{"formula": "MnSiO₃ clinopyroxene", "xc": "revTPSS", "site-resolved spin magnetic moment of Mn [μ_B]": 4.11}
{"formula": "vuorelainenite (MnV₂O₄)", "xc": "PBEsol", "site-resolved spin magnetic moment of Mn [μ_B]": 3.56, "site-resolved spin magnetic moment of V [μ_B]": 1.23, "measured": "ordered moment 4.2 μB (for Mn, roughly, at 5 K, by neutron diffraction, on a powder), ordered moment 1.3 μB (for V, roughly, at 5 K, by neutron diffraction, on a powder)"}
{"formula": "C14 ScMn2", "sg": "P63/mmc", "xc": "optB86b-vdW", "site-resolved spin magnetic moment of Mn [μ_B]": 1.20}
{"formula": "iseite (Mn₂Mo₃O₈)", "xc": "r2SCAN0", "site-resolved spin magnetic moment of Mn [μ_B]": 4.24, "site-resolved spin magnetic moment of Mo [μ_B]": 0.00, "measured": "ordered moment 4.2 μB (for Mn, 2 K, neutron powder diffraction)"}